Computed values

Ba2OF2 (space group Ibam) by r²SCAN → volume 23.6 Å³ per atom
SrPtAuSn2 (space group P4/nmm, #129) by r²SCAN → volume 24.0 Å³ per atom
Ni2Pd4Cu3In3 (space group P3m1) by GGA-PBEsol → volume 14.4 Å³ per atom
AlInGa2N2As2 (space group Pm) by GGA-PBEsol → volume 17.2 Å³ per atom
Ag2CdGeO4 (space group I-42m) by r²SCAN → volume 15.0 Å³ per atom
SrMgAuSi2 (space group I-4m2) by r²SCAN → volume 20.5 Å³ per atom
ordered Ba0.5Ca0.5N2 (space group C2, #5) by MS-PBEl → volume 16.1 Å³ per atom
Ba2SrPd2 (space group Immm) by r²SCAN → volume 35.4 Å³ per atom
Cr4Fe (space group I4/m, #87) by GGA-PBEsol → volume 11.0 Å³ per atom
CoPt2Cu (space group P4/mmm, #123) by optPBE-vdW → volume 13.9 Å³ per atom
AlSbO3 (space group R3m, #160) by PBE0 → volume 11.3 Å³ per atom
C4H12Si (space group Pnma) by r2SCAN+rVV10 → volume 9.1 Å³ per atom
ordered In0.375Ga0.625Se0.625S0.375 (space group P3m1, #156), +1.5% biaxial strain in the (0001) plane by rVV10 → volume 26.7 Å³ per atom
SrZnSbBr (space group R-3m, #166) by r2SCAN+rVV10 → volume 30.1 Å³ per atom
AgSeF6 (space group Fm-3m, #225) by r²SCAN → volume 17.8 Å³ per atom
SnAgSb (space group P4/nmm, #129) by r²SCAN → volume 25.3 Å³ per atom
double perovskite strontium aluminum tantalate (space group Fm-3m, #225), at 8 GPa by r²SCAN → volume 11.4 Å³ per atom
Sr3Ti2SnO9 (space group P-3m1, #164), -3.6% uniaxial strain along [11-20] by rigid-ion Morse (force field) → volume 12.3 Å³ per atom
Mg(CH2N5)2·4H2O (space group P-1, #2) by r2SCAN+rVV10 → volume 8.5 Å³ per atom
GeRu2O6 (space group P-42_1m, #113) by r²SCAN → volume 10.1 Å³ per atom
Ti2Ni2Cu (space group P4/mbm, #127) by r²SCAN → volume 13.3 Å³ per atom
FrRuF6 (space group R-3m, #166) by HSE → volume 20.4 Å³ per atom
Cs2TaOF5 (space group I4mm, #107) by vdW-DF-cx → volume 21.2 Å³ per atom
Rb2TcBr2Cl4 (space group I4/mmm, #139) by r2SCAN+rVV10 → volume 28.3 Å³ per atom
YbIrSb (space group Pnma, #62) by r²SCAN → volume 21.0 Å³ per atom
Sn3O5 (space group Immm, #71) by r2SCAN+rVV10 → volume 12.3 Å³ per atom
PbSeS (S content 75.6%) (space group Fm-3m, #225), randomly mixed alloy by r2SCAN+rVV10 → volume 26.9 Å³ per atom
CsAgCu2Se2 (space group C2/m, #12) by r2SCAN+rVV10 → volume 29.7 Å³ per atom
ZrBrCl2 (space group Amm2, #38) by r2SCAN+rVV10 → volume 28.1 Å³ per atom
Ba3CaI8 (space group Cm) by r2SCAN+rVV10 → volume 45.6 Å³ per atom
Ba3SeTe2 (space group Immm, #71) by DFT-LDA → volume 38.4 Å³ per atom
C14 ScFe2 by PET-OMat (a learned potential that was trained on PBE), at its own relaxed structure and not DFT's → volume 14.1 Å³ per atom; vs experiment: ScFe2 (Fd-3m): volume 14.53 Å³/atom (diffraction)